Simulation summary

[HSE06] monoclinic MnRhAs6 (C2/m, monoclinic): theoretical band gap = 0.00 eV
[r2SCAN] triclinic BaLa3Y2ScHfO12(21-2) surface (P-1, triclinic): E_surf = 1.14 J/m2
[WC] rhombohedral Ag2SrGeCl6 (R3, rhombohedral): E_f = -1.34 eV per atom
[r2SCAN] monoclinic NaIn(PO4)F (C2/c, monoclinic): r2SCAN gap without SOC = 4.24 eV
[PET-OMat-S (machine-learned potential)] rhombohedral Ni2PtAg3Bi6 (R-3, rhombohedral): compression modulus = 66 GPa
[HSE06] rhombohedral Zr2Cr3Ir (R-3m, rhombohedral) (remark: without LO-TO splitting): highest-frequency Γ mode without LO–TO splitting = 326 cm⁻¹
[r2SCAN+rVV10] CaSb2F12 (P-1): hole mass 3° off [11−1] = 32 m₀, hole effective mass mh* at 21° from the (100) normal = 43 m₀
[r2SCAN with HSE06 band edges] Sr2AlNbO6 (Fm-3m), O vacancy, in the growth that favours it most: defect formation energy at the valence band maximum (q = +2) = -5.23 eV, defect formation energy at the valence band maximum (q = 0) = 1.92 eV, defect formation energy at the valence band maximum (q = -1) = 6.09 eV
[r2SCAN+rVV10] francisite (BiCu3O2(SeO3)2Cl) (remark: has imaginary modes): min. phonon freq. (imag. as negative) = -25 cm⁻¹, maximum phonon frequency = 835 cm⁻¹
[r2SCAN] hexagonal SrLaPt8B2 (P6/mmm, hexagonal) (remark: metallic, and in good metals electrons carry most of the heat): B/G = 2.74, compressional wave velocity = 4.28 km s⁻¹, shear wave velocity = 2.12 km s⁻¹, average speed of sound = 2.38 km s⁻¹, Debye temperature = 278 K, amorphous limit of the lattice thermal conductivity = 0.73 W m-1 K-1
[r2SCAN+rVV10] Ba2MnSnTe5 (Cmc21): N_5d(EF) of Ba in states/(eV·Ba atom) = 0.021, N_3d(EF) of Mn in states/(eV·Mn atom) = 0.075, N_5s(EF) of Sn in states/(eV·Sn atom) = 0.011, N_5p(EF) of Sn in states/(eV·Sn atom) = 0.007, N_5s(EF) of Te in states/(eV·Te atom) = 0.002, N_5p(EF) of Te in states/(eV·Te atom) = 0.10
[HSE06] gurimite (barium orthovanadate): theoretical Eg^dir = 5.57 eV; vs experiment: band gap 3.8 eV (powder, diffuse reflectance)
[r2SCAN] K3WS4 (I-43m), neutral W vacancy, 32-atom cell: average outward relaxation of the first-neighbor shell around the defect = 0.760 Å, displacement d_max of the most displaced host atom = 0.760 Å
[r2SCAN] Pd8Au2Ge (C2/m): compression modulus = 166 GPa
[r2SCAN] C14 Laves phase MgZn2(0001) surface: E_surf = 1.01 J/m2
[SCAN] monoclinic Sc2Hf2O7 (C2/m, monoclinic): harmonic mean of the directional hole effective masses = 1.995 m₀
[r2SCAN] HfTa2Al4 (I4/mmm): total DOS at the Fermi energy calculated with SOC = 0.21 per eV per atom, cohesive energy with SOC = 5.43 eV per atom
[r2SCAN] HfTiGe2O8 (Imm2), neutral Ge vacancy (site 1 of 2), 24-atom cell, from the pure elements: E_form = 11.24 eV
[PBEsol] 9R-barium ruthenium trioxide (R-3m, rhombohedral) (remark: the same as without the splitting, since it is a metal in PBEsol): highest zone-centre mode frequency (LO/TO splitting included) = 672 cm⁻¹
[r2SCAN] rhombohedral RhPt2Ge4 (R-3m, rhombohedral): absorptive part of the interband relative permittivity at 0.5 eV = 35, absorptive part of the interband relative permittivity at 0.75 eV = 37, absorptive part of the interband relative permittivity at 1 eV = 38, absorptive part of the interband relative permittivity at 1.25 eV = 30, absorptive part of the interband relative permittivity at 1.5 eV = 21, absorptive part of the interband relative permittivity at 2 eV = 12
[HSE06] cubic CuCr4AlSe8 (F-43m, cubic), ε_[110] = -1%, uniaxial: theoretical band gap = 0.91 eV
[r2SCAN with HSE06 band edges] orthorhombic KBi2CuS4 (Cmc2_1, orthorhombic), Bi vacancy defect (VBi), lattice site 4a (0 0.35 0.21), growth environment most favourable for its incorporation (remark: further charges may be stable): defect formation energy at the valence band maximum (q = +1) = 1.97 eV, defect formation energy at the valence band maximum (q = -1) = 2.89 eV, defect formation energy at the valence band maximum (q = -2) = 3.22 eV, defect formation energy at the valence band maximum (q = -3) = 3.70 eV
[r2SCAN+rVV10 with HSE06 band edges] hexagonal La3CuGeSe7 (P6_3, hexagonal), Cu vacancy defect (VCu) (remark: further charges may be stable): number of unpaired electrons per defect of charge 0 = 1, number of unpaired electrons per defect of charge -1 = 0.00
[r2SCAN+U] orthorhombic VP2O7(010) surface (Fdd2, orthorhombic), top layer O, then P: outward relaxation of surface O atoms relative to the slab center = 0.01 Å
[r2SCAN] tetragonal FePd9In2 (P4/mmm, tetragonal): magnetic moment = 0.00 μB per atom
[r2SCAN] monoclinic Sr3Ir4Zn2 (C2/m, monoclinic): mean atoms-in-molecules (AIM) basin volume for Sr = 19.8 Å³, mean atoms-in-molecules (AIM) basin volume for Ir = 27.2 Å³, mean atoms-in-molecules (AIM) basin volume for Zn = 17.3 Å³
[r2SCAN+U] RaGd2CoO5 (Immm): antiferromagnetic transition temperature = 48 K, MFA critical temperature Tc = 205 K, Curie–Weiss temperature = -18 K, spin-wave bandwidth = 42 meV, maximum magnon velocity = 1.8 km s⁻¹, slowest spin-wave velocity vsw = 0.45 km s⁻¹
[r2SCAN] triclinic ZnTaO3F (P-1, triclinic), temp. 300 K: 50% thermal conductivity accumulation frequency at 100 nm grain size = 69 cm⁻¹, 90% thermal conductivity accumulation frequency at 100 nm grain size = 375 cm⁻¹
[HSE06] rhombohedral yttrium oxide fluoride (R-3m, rhombohedral), O vacancy defect (VO) (remark: further charges may be stable): (−1/−2) double acceptor level above the valence band = 6.25 eV, (−1/−2) double acceptor level below the conduction band = 0.40 eV
[HSE06] trigonal Al8C5S2 (P-3m1, trigonal): theoretical band gap = 2.15 eV
[r2SCAN] Sc2PdCu2 (P4/mbm): optical absorption per unit volume of a small spherical particle in water between 400 and 700 nm = 22 μm²/μm³, optical absorption per unit volume of a small spherical particle in water between 700 and 1350 nm = 5.7 μm²/μm³
[HSE06] trigonal Ba3CeSn2O9 (P-3m1, trigonal): theoretical band gap = 3.99 eV